First-principles data

Calculations on cesium osmiamate (Pnma) with r²SCAN yield an electron density of states mass of 4.8 m_e, an effective density of conduction states at 300 K of 2.6e+20 per cm³, a distance to the next conduction band of 0.00 eV, a hole mass of 6.1 m_e, a hole density of states mass of 5.5 m_e and an effective density of valence states at 300 K of 3.2e+20 per cm³.

Calculations on GeSi (P-6m2) with r²SCAN yield a hole mass (in the ab plane) of 0.31 m_e and a hole mass (along c) of 0.53 m_e.

Calculations on an oxygen vacancy in Nb₃TaLi₄O₁₂ (R3) (9b position, fractional coordinates 0.01, 0.38, 0.47) with DD-RSH-CAM (remark: further charges may be stable) yield a transition level above valence band (+2/+1) of 4.77 eV, a transition level below conduction band (+2/+1) of 1.47 eV, a transition level above valence band (+1/0) of 5.29 eV and a transition level below conduction band (+1/0) of 0.95 eV.

Calculations on C8H6Br2Cu2N4 (P21/c) with r2SCAN+rVV10 shifted to the HSE06 gap yield a calculated onset above band gap of 0.11 eV, an onset of direct absorption at 10 per μm of 1.83 eV, a direct absorption at 589 nm of 30 per μm and an efficiency of an ideal solar cell 0.5 μm thick by direct absorption of 25.3 %.

Calculations on C₁₁H₆Fe₃N₂O₈S₂ (P-1) with r2SCAN+rVV10 yield an energy above hull of 284 meV/atom, a cohesive energy of 5.25 eV/atom and a density of 2.10 g/cm³.

With HSE06 + SOC, we obtain for holes in HfMgBi₂O₆ (R3) a Seebeck coefficient at 900 K (doping 1e+18 per cm³) of 862 μV/K, a Seebeck coefficient at 900 K (doping 1e+19 per cm³) of 663 μV/K, a Seebeck coefficient at 900 K (doping 1e+20 per cm³) of 464 μV/K and a Seebeck coefficient at 900 K (doping 1e+21 per cm³) of 265 μV/K.

Calculations on electrons in Sr2Ag2ZrS5 (C2/m) with HSE06 + SOC yield a Seebeck coefficient at 600 K (doping 1e+18 per cm³) of -567 μV/K, a Seebeck coefficient at 600 K (doping 1e+19 per cm³) of -370 μV/K, a Seebeck coefficient at 600 K (doping 1e+20 per cm³) of -182 μV/K and a Seebeck coefficient at 600 K (doping 1e+21 per cm³) of -41 μV/K.

With r2SCAN+rVV10, we obtain for a random alloy of CuIn₀.₂₅Al₀.₇₅Te₂ (I-42d) a mixing energy of 3.0 meV/atom, an interaction parameter of 0.065 eV per shared site, a density of 5.51 g/cm³ and a volume above Vegard's law of 0.0 %.

With r²SCAN, we obtain for In₂ZnLa₈ (C2/m) a plasma frequency of 2.17 eV, a rms Fermi velocity of 2.37 ×10⁵ m/s, a resistivity times mean free path of 26.8 ×10⁻¹⁶ Ω m², a lowest plasma frequency of 1.94 eV, a highest plasma frequency of 2.54 eV and a resistivity times mean free path along best axis of 20.2 ×10⁻¹⁶ Ω m².

Calculations on AlSc₃Cd₂O₈ (R-3m) with SevenNet-l3i5 (machine-learned potential) yield a bulk modulus of 142 GPa.

With HSE06 + SOC, we obtain for electrons in AlRhFeTi (F-43m) a Seebeck coefficient at 600 K (doping 1e+18 per cm³) of -779 μV/K, a Seebeck coefficient at 600 K (doping 1e+19 per cm³) of -581 μV/K, a Seebeck coefficient at 600 K (doping 1e+20 per cm³) of -383 μV/K and a Seebeck coefficient at 600 K (doping 1e+21 per cm³) of -190 μV/K.

Calculations on PuCuSrS₃ (Cmcm) with r²SCAN yield an other spins edge below the valence band top of 1.11 eV and an other spins edge above the conduction band bottom of 0.62 eV.

Calculations on Al(100) (Fm-3m) on a Nb₅Ge₃(110) (I4/mcm) substrate, coincidence cell 4 with r2SCAN+rVV10 yield a work of separation of 3.37 J/m², a shortest distance across of 2.52 Å and a contact potential of 0.396 eV.

Calculations on FeCo2Ga (Fm-3m) (-0.75% uniaxial strain along [111]) with CHGNet 0.3.0 (machine-learned potential) yield a volume of 11.7 Å³/atom. In experiments on unstrained FeCo2Ga (Fm-3m), the volume is 11.80 Å³/atom (diffraction).

Calculations on nitrogen substituting for sulfur in scandium oxysulfide (P6₃/mmc) (in the growth limit that most favours this defect) with r2SCAN with HSE06 band edges yield a formation energy with Fermi level at valence band top (charge +1) of 3.31 eV, a formation energy with Fermi level at valence band top (charge 0) of 3.06 eV and a formation energy with Fermi level at valence band top (charge -1) of 4.20 eV.

With LDA, we obtain for Pt₂Ta (Immm) a formation energy of -0.77 eV/atom.

Calculations on KPbCuCl6 (C2) with r2SCAN+rVV10 yield a net magnetic moment of 0.00 μB/atom.

Calculations on ordered Sn₀.₅Si₀.₅O₂ (Cmmm) (biaxial ε∥ = -3%, (001) plane) with QSGW yield a calculated smallest direct gap of 6.210 eV.

With r2SCAN+rVV10, we obtain for tiemannite (mercury selenide) a mean Bader charge (Hg) of 0.43 e and a mean Bader charge (Se) of -0.43 e.

Calculations on full-Heusler SnFeCo₂ with r²SCAN yield a net magnetic moment of 1.50 μB/atom. As measured, SnFeCo2 (Fm-3m) has a saturation moment per atom of 1.295 μB (film, 5 K, magnetometry).

Calculations on MgCu (Pm-3m) with r²SCAN yield a density of 4.81 g/cm³, an energy above competing phases of 50 meV/atom, a cohesive energy of 2.86 eV/atom and a states at Fermi level of 0.28 per eV per atom.

With HSE06 + SOC, we obtain for holes in BiNa₃O₃ (I-43m) (remark: The holes are so heavy that they may hop rather than move in bands, which the calculation assumes) a Seebeck coefficient at 600 K (doping 1e+18 per cm³) of 840 μV/K, a Seebeck coefficient at 600 K (doping 1e+19 per cm³) of 642 μV/K, a Seebeck coefficient at 600 K (doping 1e+20 per cm³) of 443 μV/K and a Seebeck coefficient at 600 K (doping 1e+21 per cm³) of 240 μV/K.

Calculations on AuCa₂Ge₂ (C2/m) with r²SCAN yield an absorption of a small sphere in water (400 to 700 nm) of 12 μm²/μm³ and an absorption of a small sphere in water (700 to 1350 nm) of 6.4 μm²/μm³.

With r2SCAN+U shifted to the HSE06 gap, we obtain for Ti₄Nd₃O₁₂ (Pnma) a refractive index at long wavelengths of 2.35, an electronic permittivity of 5.53, a birefringence at long wavelengths of 0.277, a birefringence at 589 nm of 1.294 and an onset of direct absorption at 1 per μm of 1.55 eV.

With TM, we obtain for La5ScIn2N2 (I4/mmm) a density of states within about 0.4 eV of the Fermi level of 0.557 states/eV per atom.

Calculations on Ca₃Si₂P₄ (P2₁/c) (at 600 kelvin) with r²SCAN yield a cubic forces at classical thermal displacements percent of harmonic of 25, a four phonon percent of heat carrying phonons scattering of 8 and a tunnelling percent of conductivity of 17.

With r²SCAN, we obtain for Al₇Mg₂Ca₃ (R-3m) an absorption of a small sphere in water (400 to 700 nm) of 13 μm²/μm³ and an absorption of a small sphere in water (700 to 1350 nm) of 4.4 μm²/μm³.

Calculations on WLa₂O₆ (P2₁2₁2₁) with r²SCAN (remark: signs depend on the cell's orientation) yield an ions' part of the Pockels coefficient (r41) of -0.21 pm/V, an ions' part of the Pockels coefficient (r52) of -0.11 pm/V and an ions' part of the Pockels coefficient (r63) of -0.02 pm/V.

With r2SCAN+rVV10, we obtain for PdNiS₄ (C2/c) a mean phonon frequency (Ni) of 198 cm-1, a mean phonon frequency (Pd) of 156 cm-1 and a mean phonon frequency (S) of 285 cm-1.

With r2SCAN+rVV10, we obtain for Sm₂SeCl₄ (C2/c) a hole mass (along c) of 0.78 m_e, a hole mass (along b) of 11 m_e and a hole mass (normal to the bc plane) of 22 m_e.

Calculations on PaSeSBr (P3m1) with r2SCAN+rVV10 yield a calculated least direct gap with spin-orbit coupling of 1.29 eV.

With r²SCAN, we obtain for Ir₂Ni₅Fe₂ (C2/m) a states at Fermi level with spin-orbit coupling of 0.93 per eV per atom and a cohesive energy with spin-orbit coupling of 5.00 eV/atom.